Computed values

* Au<sub>5</sub>CdAl<sub>2</sub> (Immm): r2SCAN unscreened Drude plasma frequency ħω_p 6.86 eV, minimum Drude plasma frequency over polarization directions 6.35 eV, Q<sub>LSP</sub> (−ε′/ε″) at 633 nm 1.4, solar absorptance α<sub>s</sub> (opaque) 25 %, fraction of daylight transmitted by a 10-nm-thick film 30 %, spectral width of the indefinite-permittivity range 0.00 eV
* Hf<sub>3</sub>SnB (Cmcm): r2SCAN Fermi-level density of states g(E<sub>F</sub>) in the presence of SOC 0.45 per eV per atom
* Mg<sub>7</sub>In<sub>12</sub>Sn (R-3), 119Sn Mössbauer parameters: r2SCAN isomer shift (IS) at the Sn site relative to CaSnO<sub>3</sub> or SnO<sub>2</sub> 2.47 mm/s, quadrupole splitting (QS) at the Sn site -1.02 mm/s, V<sub>zz</sub> at the Sn nucleus 12.3 ×10²¹ V/m², η<sub>Q</sub>(Sn) 0.00
* NbAs(001) on MgCu<sub>2</sub>(100): r2SCAN+rVV10 d<sub>min</sub> (film–substrate) 2.65 Å
* Y3Ir2Ga (P4/mmm): r2SCAN imaginary part of the interband dielectric function at 3 eV 11, imaginary part of the interband dielectric function at 5 eV 11
* CuAg<sub>2</sub>Al (I4/mmm), at the lattice parameters of CuAg<sub>2</sub>In: TM density of states N(E) averaged over approximately E<sub>F</sub> ± 0.2 eV 0.328 states/eV per atom, ⟨v<sub>F</sub>⟩ 10.59 10⁵ m/s
* 2H-BaNiO3 (P63/mmc, #194): GW (G₀W₀@r2SCAN) calculated VBM–CBM gap 2.9 eV
* Sr<sub>2</sub>RhGa<sub>6</sub> (P-3m1): r2SCAN imaginary part of the interband dielectric function at 0.5 eV 73, imaginary part of the interband dielectric function at 0.75 eV 61, imaginary part of the interband dielectric function at 1 eV 58, imaginary part of the interband dielectric function at 1.25 eV 48, imaginary part of the interband dielectric function at 1.5 eV 34, imaginary part of the interband dielectric function at 2 eV 18
* CuHgSI (Pna2<sub>1</sub>): r2SCAN+rVV10 C<sub>44</sub> 11.2 GPa, C<sub>55</sub> 11.5 GPa, C<sub>66</sub> 13.2 GPa
* Ba<sub>2</sub>P<sub>6</sub>O<sub>17</sub> (P2<sub>1</sub>/c): r2SCAN energy above hull (E<sub>hull</sub>) 28 meV per atom, atomization energy per atom 5.45 eV per atom, mass density 2.68 g/cc
* Ca3Pd (Pnma): r2SCAN vibrational free energy at 50 K 21 meV per atom, vibrational free energy at 100 K 15 meV per atom, vibrational free energy at 200 K -11 meV per atom, vibrational free energy at 298 K -49 meV per atom, vibrational free energy at 600 K -209 meV per atom, vibrational free energy at 1000 K -481 meV per atom
* MnFeAl (I4mm): r2SCAN plasma frequency ω<sub>p</sub> 5.81 eV, v<sub>F</sub>,rms 3.72 ×10⁵ m/s, interconnect figure of merit ρλ 9.12 ×10⁻¹⁶ Ω m², minimum unscreened plasma frequency 5.79 eV, largest intraband plasma frequency 5.82 eV, best-axis ρλ 8.30 ×10⁻¹⁶ Ω m²
* Fe5Pt3PdNi (P4mm), (110) surface, 7.5 Å film: PBEsol surface energy per unit area 2.5 J/m²
* Bi<sub>2</sub>CuPdO<sub>6</sub> (P2<sub>1</sub>/c): r2SCAN+U first-neighbor distance r(Cu–O) 1.97 Å, first-neighbor distance r(Pd–O) 2.00 Å, first-neighbor distance r(Bi–O) 2.28 Å
* Li2Ti3Sb2Te2 (P-3m1), double counting: fixed, bands: pbesol, kelvin: 600: PBEsol+DMFT at 600 K with a fixed double counting, paramagnetic PM-state E<sub>gap</sub> (DMFT) 0.0 eV, effective mass enhancement from dynamical mean-field theory 1.93, DMFT Sommerfeld coefficient per mole of formula units 33.8 mJ/(mol K²), largest PM-state long-lived site magnetic moment along one axis calculated with DMFT 0.97 Bohr magnetons, maximum instantaneous local moment along a single axis (DMFT) 1.84 Bohr magnetons
* SnHfSi<sub>2</sub>O<sub>7</sub> (C2): r2SCAN highest Γ-point phonon frequency of the simulation cell 1023 cm-1
* Cu<sub>2</sub>MgSiSe<sub>4</sub> (I-42m), (103) facet, top layer Cu, then Se and, on the other side, top layer Se, then Si: r2SCAN average surface energy of the two slab faces 0.48 J/m², E<sub>CBM</sub> − E<sub>SS</sub> (lowest unoccupied surface state) 0.24 eV, average of the principal surface stresses (mean of both faces, tension positive) 0.3 N/m
* BaYAgTe<sub>3</sub> (Cmcm): r2SCAN+rVV10 cell volume per atom 32 Å^3/atom; vs measured: volume 31.42 Å³/atom (diffraction)
* Cr<sub>5</sub>Os (P4/mmm): r2SCAN g(E<sub>F</sub>) 0.50 per eV per atom
* CaIrZn3 (P4/nmm), dilute Fe solute: r2SCAN (remark: it replaces Zn) dissolution enthalpy under solute-saturated conditions 0.92 eV, volume change -2.1 Å³ per solute atom, μ<sub>solute</sub> 3.1 Bohr magnetons
* ordered BiSb<sub>0.5</sub>As<sub>0.5</sub> (R3m): r2SCAN+rVV10 spectral reflectance R(λ) at 450 nm 63 %, spectral reflectance R(λ) at 550 nm 59 %, spectral reflectance R(λ) at 633 nm 54 %, spectral reflectance R(λ) at 650 nm 53 %
* AgCu<sub>2</sub>TaSe<sub>4</sub> (P-42m, no. 111), samarium substituting for silver: r2SCAN+rVV10 with HSE06 band edges (remark: 4f levels left out) (+1/+2) charge transition level above the VBM 0.77 eV, (+1/+2) charge transition level below the CBM 1.54 eV, (0/+1) charge transition level above the VBM 1.54 eV, (0/+1) charge transition level below the CBM 0.77 eV, (-1/0) charge transition level above the VBM 2.16 eV, (-1/0) charge transition level below the CBM 0.15 eV
* HgN<sub>3</sub> (P2<sub>1</sub>/c): HSE06+D3 lattice parameter a 3.761 Å, unit-cell edge length c 6.273 Å, mass density 5.836 g/cc, average nearest-neighbor distance 1.416 Å, cell angle beta (conventional cell) 111.0 °; vs measured: a = 3.579 Å (diffraction, on the paper's own axes)
* Ca5MgSe6 (C2/m), electrons: r2SCAN with spin–orbit coupling Seebeck coefficient at 900 K and a carrier concentration of 1e+18 cm⁻³ -640 μV/K, Seebeck coefficient at 900 K and a carrier concentration of 1e+19 cm⁻³ -442 μV/K, Seebeck coefficient at 900 K and a carrier concentration of 1e+20 cm⁻³ -248 μV/K, Seebeck coefficient at 900 K and a carrier concentration of 1e+21 cm⁻³ -84 μV/K